Computed values

Task: estimate the HSE06+BSE result for XeF4 (xenon tetrafluoride) [#87] (+1.5% shear strain between [001] and [110]).
Answer: binding energy of the lowest zero-momentum exciton 3.496 eV and photon energy of the first optically allowed exciton resonance 3.581 eV

Task: estimate the PET-OMat-S (machine-learned potential) result for Ge2Si2Sn [#44] (+1.5% uniaxial strain along [100]).
Answer: ΔE vs. the undeformed cell 1.699 meV per atom and longitudinal stress in uniaxial tension (+) or compression (−) 1.463 GPa

Task: estimate the HSE06+D3 result for a sheet of YTeBr [Pmmn] (2 layers).
Answer: cleavage energy E_cl 0.17 J/m2

Task: estimate the r²SCAN result for As6NiP2Ru3 [#10].
Answer: Ni 3d partial density of states at the Fermi level per eV per Ni atom 0.61, Ru 4d partial density of states at the Fermi level per eV per Ru atom 0.62, As 4s partial density of states at the Fermi level per eV per As atom 0.052, As 4p partial density of states at the Fermi level per eV per As atom 0.23 and P 3p partial density of states at the Fermi level per eV per P atom 0.16

Task: estimate the r2SCAN+rVV10 result for AlCoLa [#14].
Answer: heat of formation -0.30 eV per atom

Task: estimate the r²SCAN result for HfMo [Pm-3m].
Answer: magnetic moment 0.00 μB/atom

Task: estimate the r2SCAN+rVV10 with HSE06 band edges result for an In-on-Cd substitution (In(Cd)) in CdHgSeTe [#160] (in the growth that favours it most).
Answer: ΔE_f(q = +1) with the Fermi energy at the VBM -0.28 eV and ΔE_f(q = 0) with the Fermi energy at the VBM 0.12 eV

Task: estimate the HISS result for Ca5O6Sr [#12] (-1.5% biaxial strain in the (001) plane).
Answer: calculated VBM–CBM gap 6.02 eV

Task: estimate the GGA-PBEsol result for GaB4As3PSb [P1] (-2.4% uniaxial strain along [100], other dimensions held).
Answer: lowest q = 0 optical phonon frequency ν_opt (minus sign if imaginary) 144.2 cm^-1, average electronic part of the relative permittivity 11.39 and isotropically averaged refractive index n(λ → ∞) 3.375

Q: What does r²SCAN give for B2GeMgO6 [#148] (at 600 K)?
A: The lattice thermal conductivity κ_L is 9.1 W m⁻¹ K⁻¹, the monoisotopic lattice thermal conductivity is 9.4 W m⁻¹ K⁻¹, the κ_L at 100 nm grain size is 7.2 W m⁻¹ K⁻¹, the phonon thermal diffusivity is 2.3 mm²/s, the volumetric specific heat at constant volume is 3.96 MJ/(m³ K) and the anharmonic linewidth/frequency (heat-capacity-weighted, %) is 1.7.

Task: estimate the GGA-PBE result for C15 Ir2Lu.
Answer: lattice constant a 7.520 Å
When it is measured, a = 7.46 Å (diffraction).

Task: estimate the GGA-PBEsol result for In2N [R-3m].
Answer: lowest q = 0 optical phonon frequency ν_opt (minus sign if imaginary) 36.39 cm^-1

Q: What does GGA-PBEsol give for Ni7Si [#225]?
A: The magnetic moment is 0.32 μB/atom.

Task: estimate the r2SCAN+U result for AlCoCu2O7Sr2 [#46].
Answer: hole mass parallel to the c-axis 4.1 m_e, hole effective mass along the b axis 5.4 m_e and a-axis hole mass m_h,a 8.4 m_e

Task: estimate the r²SCAN result for PdThY2 [#62].
Answer: heat of formation -0.42 eV per atom

Task: estimate the r2SCAN+rVV10 with HSE06 band edges result for monoclinic lead sesquioxide (100) deposited on rhombohedral strontium cyanamide (01-12).
Answer: ΔE_v (Pb2O3 relative to SrCN2) -0.751 eV and ΔE_c (Pb2O3 relative to SrCN2) -3.17 eV